compound  symmetry  system  functional  remark  result  measured
intermetallic Ta$_2$PtSn$_3$  P2/m, monoclinic  -  r2SCAN  -  density 11.09 g/cm³; energy above competing phases 154 meV/atom; cohesive energy 5.36 eV/atom; states at Fermi level 0.68 per eV per atom  -
Au$_2$GeBi$_2$  P$\bar{1}$, triclinic  (010) slab, film thickness 12.0 Å  r2SCAN  doubtful: it includes the strain energy of another functional's geometry  surface energy 0.46 J/m2  -
Fdd2 Sr3P4(010) on F-43m ZnS(110)  -  -  r2SCAN+rVV10  -  work of separation 0.94 J/m²; shortest distance across 2.34 Å; interface dipole -1.16 eV  -
BaLaCoNbO$_6$  P1, triclinic  -  HSE06  -  theoretical least direct gap 3.81 eV  -
sodium beryllium arsenide (NaBe$_4$As$_3$)  P4/mmm, tetragonal  -  r2SCAN  -  mean electron effective mass 0.41 m_e  -
RbSr4(BO3)3  Ama2  electrons  HSE06 with spin–orbit coupling  -  highest power factor over relaxation time (300 K) 2.8 ×10¹⁰ W/(m K² s); highest power factor over relaxation time (600 K) 8.0 ×10¹⁰ W/(m K² s); highest power factor over relaxation time (900 K) 14 ×10¹⁰ W/(m K² s)  -
KGa(SeO$_3$)$_2$  Pnma, orthorhombic  at 300 kelvin  r2SCAN  -  median free path (heat carriers) 11 nm; median speed (heat carriers) 2.4 km/s; median lifetime (heat carriers) 5.1 ps  -
magnesium oxide (MgO)  Fm$\bar{3}$m, cubic  N$_{O}$–Na$_{Mg}$ center  r2SCAN  -  binding energy (positive if they attract) (N_O(+1) + Na_Mg(-1) → N_O–Na_Mg(0)) 0.66 eV; binding energy (positive if they attract) (N_O(0) + Na_Mg(-1) → N_O–Na_Mg(-1)) 0.13 eV; binding energy (positive if they attract) (N_O(-1) + Na_Mg(-1) → N_O–Na_Mg(-2)) -0.92 eV  -
intermetallic LiZrIrPb  F$\bar{4}$3m, cubic  -  WC  -  hole mass (harmonic mean over directions) 0.620 m_e  -
NaVO$_2$F$_2$  P2$_1$, monoclinic  electron carriers  r2SCAN with spin–orbit coupling  -  highest power factor over relaxation time (300 K) 30 ×10¹⁰ W/(m K² s); highest power factor over relaxation time (600 K) 41 ×10¹⁰ W/(m K² s); highest power factor over relaxation time (900 K) 47 ×10¹⁰ W/(m K² s)  -
C6H8N10O10  P-1  -1.6% biaxial strain in the (010) plane  HSE06+D3  -  volume 9.9 Å³/atom  unstrained C6H8N10O10 (P-1): volume 10.11 Å³/atom (173 K, diffraction)
intermetallic TiVAl$_2$  I4/mmm, tetragonal  -  HSE06  without LO-TO splitting  highest zone-center phonon frequency 335 cm-1  -
zirconium germanide (Zr$_2$Ge)  P4/nmm, tetragonal  -  r2SCAN  -  lattice constant a 3.954 Å; lattice constant c 7.736 Å; density 7.003 g/cm³; mean distance to the nearest neighbour 2.804 Å  -
gallium aluminum arsenide (Ga$_2$AlAs$_3$)  I$\bar{4}$m2, tetragonal  under biaxial strain of +2% in the (001) plane  HSE06  -  theoretical smallest direct gap 1.437 eV  -
SnGeO$_4$  P2/c, monoclinic  -  PBEsol  -  lowest optical phonon at the zone centre (negative if imaginary) 146.5 cm⁻¹; mean lattice thermal conductivity at 300 K 18.60 W/(m K); mean lattice thermal conductivity at 300 K with a single isotope of each element 19.13 W/(m K)  -
TmOI  P4/nmm  Eu on Tm's site  r2SCAN+rVV10 with HSE06 band edges  -  zero phonon line (electron capture at charge 0) 2.32 eV; relaxation energy (electron capture at charge 0) 0.44 eV; mean phonon energy (electron capture at charge 0) 54 meV; lower bound on the Huang Rhys factor (electron capture at charge 0) 8.2; classical barrier to nonradiative capture (electron capture at charge 0) 2.01 eV; emission peak if radiative (electron capture at charge 0) 1.88 eV  -